- Cs6W2MoO12 in C2/m: r2SCAN (remark: without LO-TO splitting) highest optical phonon frequency at Γ 933 cm⁻¹
- wurtzite ZnTe in P63mc, -2.4% biaxial strain in the (0001) plane: PBEsol (remark: without LO-TO splitting) highest optical phonon frequency at Γ 194 cm⁻¹ [measured: unstrained ZnTe (zinc blende, F-43m): highest zone-centre phonon 177 cm⁻¹ (single crystal, 300 K, off-resonance Raman)]
- tetragonal Al2 As1 Sb1 in P-4m2, -2% equibiaxial strain in (001): PBEsol (remark: without LO-TO splitting) highest optical phonon frequency at Γ 368 cm⁻¹
- cubic Ag1 Mg1 Sn1 in F-43m: TPSS (remark: without LO-TO splitting) highest optical phonon frequency at Γ 193 cm⁻¹